* Zn₃SSe₂ in P3m1: Stillinger-Weber (force field) volume 22 Å³/atom
* C6H11NO5 in P1, at 2 GPa: LDA volume 7 Å³/atom; vs measured: C6H11NO5 (P1) at ambient pressure: volume 8.15 Å³/atom (150 K, diffraction)
* BiAl2BO6 in C2/c: r²SCAN volume 12 Å³/atom
* Hf₃Te₂ in I4/mmm: r²SCAN+rVV10 volume 25 Å³/atom
* MgCoCuZn₂As₃ in P3̄m1: r²SCAN+rVV10 volume 18 Å³/atom
* LaUS₂ in P4/nmm: r²SCAN volume 24 Å³/atom
* Si2CN4 in Aea2, +1.2% uniaxial strain along [100]: GGA-PBEsol volume 13 Å³/atom
* MnRh in Pm3̄m, +2.4% (110) biaxial strain: r²SCAN+rVV10 volume 14 Å³/atom; vs measured: unstrained MnRh (Pm-3m): volume 14.10 Å³/atom (diffraction)
* YbAg2 in Imma: r²SCAN volume 22 Å³/atom; vs measured: volume 22.93 Å³/atom (diffraction)
* V4Ga2N in I41/amd: r²SCAN volume 13 Å³/atom
* Ba₂FePtO₆ in Fm3̄m: r²SCAN+U volume 13 Å³/atom
* LaNiAs2 in Cmcm: r²SCAN volume 20 Å³/atom